Simulation summary

With DFT-r2SCAN, we obtain for EuNi2P2 in I4/mmm a ratio of absorption cross-section to particle volume for a small sphere suspended in water at wavelengths of 400 to 700 nm of 21 μm²/μm³ and a ratio of absorption cross-section to particle volume for a small sphere suspended in water at wavelengths of 700 to 1350 nm of 7.6 μm²/μm³.

With DFT-r2SCAN, we obtain for MoNi6Ga in P4/mmm (remark: metallic, and in good metals electrons carry most of the heat) a bulk modulus divided by modulus of rigidity of 2.32, a longitudinal acoustic velocity of 6.12 km/s, a shear wave velocity of 3.20 km/s, a mean sound speed of 3.58 km/s, a Debye characteristic temperature of 475 K and a κL,min of 1.4 W/(m K).

With DFT-r2SCAN, we obtain for Sc2TiAl in P4/mmm a spontaneous magnetization of 0.36 T and a degree of spin polarisation at the Fermi energy of 15 %.

Calculations on Li3Mg2WO6 in C2/m with r2SCAN+U yield a formation energy relative to the convex hull of 48 meV per atom and a ρ of 5.18 g/cc.

Calculations on Ba2NiPt6Si in R-3m with DFT-r2SCAN yield a Ba 5d partial density of states at the Fermi level per eV per Ba atom of 0.12, a Ni 3d partial density of states at the Fermi level per eV per Ni atom of 0.85, a Pt 5d partial density of states at the Fermi level per eV per Pt atom of 0.31 and a Si 3p partial density of states at the Fermi level per eV per Si atom of 0.22.

With DFT (LDA), we obtain for Hf2TiSe4Te2 in P3m1 (remark: doubtful: it includes the strain energy of another functional's geometry) a heat of formation of -1.09 eV/atom.

Calculations on Au2SnS3 in Cmc21 with r2SCAN+rVV10 and r2SCAN yield a hole Fröhlich coupling constant of 0.781, a binding energy of the hole polaron of 18 meV, an effective mass of the hole polaron of 0.94 mₑ and an average longitudinal optical (LO) phonon energy of 23 meV.

Calculations on inverse spinel nickel gallium oxide in Imma with r2SCAN+U (remark: without scattering by spins) yield a κL along a at 300 K (BTE, r2SCAN+U) of 35.68 W/(m K), a lattice thermal conductivity along the b axis at 300 K (BTE, r2SCAN+U) of 35.41 W/(m K), a phonon thermal conductivity in the c direction at 300 K from the BTE with r2SCAN+U force constants of 36.81 W/(m K), a largest principal value of the r2SCAN+U BTE lattice thermal conductivity tensor at 300 K of 36.81 W/(m K) and an average lattice thermal conductivity of the isotopically pure crystal at 300 K (BTE, r2SCAN+U) of 36.53 W/(m K). Measurements on NiGa2O4 (alloy, Fd-3m) find a thermal conductivity of 9 W/(m K) (film, 50 nm, 295 K, time-domain thermoreflectance).

With DFT-HSE06, we obtain for BaHf4(PO4)6 in R-3 a calculated Eg^dir of 7.03 eV, a calculated energy gap including spin-orbit interaction of 7.00 eV and a calculated spin-orbit-corrected direct band-gap energy of 7.00 eV.

With PET-OMAD-S (machine-learned potential), we obtain for Cd substituting for Cu in CaCuO2 in P4/mmm (1 in 8) a substitutional energy of 0.46 eV.

With DFT-r2SCAN, we obtain for 4H-SiC(0001) with a WN overlayer an interfacial energy of -0.70 J m-2.

With DFT-r2SCAN, we obtain for Y2IrGa in P21/m a worst-axis ρ0λ of 28.2 ×10⁻¹⁶ Ω m².

Calculations on Al2HfS5 in I-4m2 with r2SCAN+rVV10 yield a net magnetic moment μ of 0.00 μB/atom.

With DFT-r2SCAN, we obtain for orthorhombic cobalt ditelluride in Pnnm a local magnetic moment on Co of 1.17 Bohr magnetons and a local magnetic moment on Te of -0.04 Bohr magnetons.

With DFT-PBEsol, we obtain for the (001) Co3Ni surface in Pmmn (12.8 Å thick) an E_surf of 2.67 J m-2.

Calculations on a neutral vacant lanthanum site (VLa) in LaSiBO5 in P31 (μ_La at the La-rich limit) with DFT-r2SCAN yield an E_form of 15.50 eV.

With r2SCAN+rVV10 shifted to the HSE06 gap, we obtain for KTcBr6Cl in P1 a RI at 589 nm (vibration direction 19° from a) of 2.21, a RI at 589 nm (vibration direction 49° from b) of 2.26 and a refractive index approximately perpendicular to (001) at a wavelength of 589 nm of 3.38.

With rSCAN, we obtain for Cs4RbAuO2Te in P4/mmm (in the Cs4RbAuO2Se lattice) (remark: doubtful) an orientationally averaged effective hole mass (harmonic average) of 1.733 mₑ.

Calculations on Ba2SrUO6 in P21/c with DFT-r2SCAN yield a C11 of 157 GPa, a C12 of 78.9 GPa, a C13 of 74.4 GPa, a C22 of 143 GPa, a C23 of 61.3 GPa and a C33 of 153 GPa.

Calculations on C12H19NO4 in P21 with r2SCAN+rVV10 yield a formation energy relative to the convex hull of 135 meV per atom, an E_coh per atom of 4.59 eV/atom and a ρ of 1.36 g/cc.

Calculations on ordered In0.75Al0.25As0.5Sb0.5 in Cmm2 with DFT-PBEsol yield a lowest optical-branch frequency at the BZ center (negative for an imaginary mode) of 40.39 cm⁻¹.

Calculations on substitutional carbon on the arsenic site (CAs) in ZnAlAsS in R3m with r2SCAN with HSE06 band edges yield a (0/−1) CTL above the VBM of 0.08 eV and a (0/−1) CTL below the CBM of 2.19 eV.

With DFT-PBEsol, we obtain for substitutional gold on the rhodium site (AuRh) in Cr3Si-type Nb3Rh (25% Au doping) a density of states N(E) averaged over approximately EF ± 0.4 eV of 0.998 states/eV per atom.

Calculations on Au2AsP2 in C2/m with DFT-r2SCAN yield an imaginary part of the interband dielectric function at 0.5 eV of 2.7, an imaginary part of the interband dielectric function at 0.75 eV of 3.0, an imaginary part of the interband dielectric function at 1 eV of 5.4, an imaginary part of the interband dielectric function at 1.25 eV of 9.9, an imaginary part of the interband dielectric function at 1.5 eV of 11 and an imaginary part of the interband dielectric function at 2 eV of 15.